Calculated properties

Q: What does r²SCAN give for Sc4CSb2N (space group P-3m1, no. 164)?
A: The average Bader charge of Sc is 1.62 e, the average Bader charge of C is -2.25 e, the average Bader charge of Sb is -1.09 e and the average Bader charge of N is -2.05 e.

Q: What does r²SCAN with HSE06 band edges give for Al vacancy in kyanite (Al2SiO5) (space group P-1) (site 2i at 0.04 0.32 0.3) (remark: further charges may be stable)?
A: The no. of unpaired electrons for defect charge -2 is 1 and the no. of unpaired electrons for defect charge -3 is 0.00.

Task: estimate the LC-ωPBE result for carlinite (Tl2S) (based on the r²SCAN-rVV10 crystal structure).
Answer: computed minimum direct band gap 5.21 eV
When it is measured, the band gap is 1.12 eV (anti-CdI2-type superstructure, optical absorption).

Q: What does r²SCAN give for intermetallic Sc5Ir6Sn (space group Immm, no. 71)?
A: The atomic volume is 16.6 Å3/atom.

Task: estimate the r²SCAN result for Ti6O (titanium oxide) (space group P-31c, no. 163).
Answer: Ti-projected mean phonon frequency 224 1/cm and O-projected mean phonon frequency 455 1/cm

Task: estimate the r²SCAN+rVV10 result for C4H5CdClN2O3 (space group P21/c, no. 14).
Answer: exfoliation energy (E_exf) 28.5 meV Å⁻², exfoliation energy 50 meV atom⁻¹, monolayer ionization potential 6.69 eV and monolayer EA 2.09 eV

Q: What does r²SCAN give for intermetallic V2Ru (space group Cmcm, no. 63)?
A: The E_form is -0.36 eV per atom.

Task: estimate the HSE result for Sr2GaSbO6 (space group R-3).
Answer: magnetic moment 0.00 μB per atom

Task: estimate the DD-r²SCANH result for Cd4HgSSe4 (space group R3m, no. 160) ((0001) plane strained biaxially by +0.8%).
Answer: computed E_gap 1.14 eV

Task: estimate the HSE result for K2NaBiO4 (potassium sodium bismuth oxide) (space group I-4, no. 82).
Answer: computed minimum direct band gap 3.21 eV, computed band-gap energy (incl. SOC) 3.23 eV and computed SOC-corrected minimum direct gap 3.23 eV

Q: What does GGA-PBEsol give for HfZrWC2 (space group R3m) (remark: without LO-TO splitting)?
A: The highest optical phonon frequency at Γ is 624 1/cm.

Q: What does r²SCAN give for LiCo4B4 (space group P42/n)?
A: The shear strain at peak stress is 20 % and the theoretical shear strength of the (001) planes in the a direction is 14.2 GPa.

Q: What does r²SCAN give for amorphous Ni0.5W0.1Ta0.06B0.34 (remark: a learned potential made the glass; this method failed its lab check)?
A: The κ_tot at 100 K is 1.85 W m-1 K-1, the κ_tot at 150 K is 2.63 W m-1 K-1, the κ_tot at 200 K is 3.35 W m-1 K-1, the κ_tot at 250 K is 4.05 W m-1 K-1, the κ_tot at 400 K is 6.11 W m-1 K-1 and the κ_tot at 500 K is 7.50 W m-1 K-1.

Q: What does vdW-DF-C09 give for SrCu2GeSb2 (space group P-3m1, no. 164) ((0001) plane strained biaxially by -1%)?
A: The DOS near E_F (about ±0.2 eV) is 0.115 states/eV per atom.

Task: estimate the r²SCAN result for the BAs (001)–Ni2Ge interface.
Answer: specific interfacial energy 0.91 J m⁻²

Task: estimate the r²SCAN+D3(BJ) result for Cd4Al2PNO4 (space group Cm, no. 8) (remark: doubtful).
Answer: average ε_∞ 5.902 and orientationally averaged refractive index in the long-wavelength limit 2.429

Q: What does r²SCAN+rVV10 give for CdI2 (space group R-3m) (at 300 K)?
A: The wavenumber below which vibrational modes carry 50% of the heat current is 27 1/cm and the wavenumber below which vibrational modes carry 90% of the heat current is 62 1/cm.

Q: What does r²SCAN+rVV10 give for TaS3 (tantalum sulfide) (space group P21/m, no. 11) (at T = 300 K)?
A: The lattice contribution to the thermal conductivity along a within one grain of size 100 nm is 1.3 W m-1 K-1, the intragrain lattice thermal conductivity along b for a grain size of 100 nm is 6.6 W m-1 K-1 and the κ_L along c in a single 100 nm grain is 1.3 W m-1 K-1.

Q: What does DFT-LDA give for MoAg (space group Pm-3m)?
A: The DOS near E_F (about ±0.2 eV) is 1.306 states/eV per atom, the average band velocity magnitude at E_F is 4.184 10⁵ m/s and the energy relative to the Pmma phase is 470.7 meV atom⁻¹.

Task: estimate the r²SCAN result for KBeMnS3 (potassium beryllium manganese sulfide) (space group Cmcm, no. 63).
Answer: average Bader charge of K 0.84 e, average Bader charge of Be 1.67 e, average Bader charge of Mn 1.36 e and average Bader charge of S -1.29 e

Task: estimate the HSE result for WRu2In (space group P4/mmm).
Answer: K_0 184 GPa

Task: estimate the r²SCAN result for La4Cu2Ag5 (space group P2/m).
Answer: reflectance at a wavelength of 450 nm 47 %, reflectance at a wavelength of 550 nm 53 %, reflectance at a wavelength of 633 nm 58 % and reflectance at a wavelength of 650 nm 59 %

Q: What does HSE06 + SOC give for ZnS0.5625Te0.4375/Zn0.9375Cd0.0625S0.8125Te0.1875 on GaAs(001)?
A: The electron barrier from the first layer into the second layer is -0.335 eV, the hole barrier from the first layer into the second layer is 0.426 eV, the computed band gap E_g of the first layer is 2.200 eV and the computed band gap E_g of the second layer is 2.291 eV.

Task: estimate the HSE06+D3 result for an isolated sheet of SrH2S2 (space group P-3m1, no. 164) (4 monolayers).
Answer: energy of cleavage 0.21 J m⁻²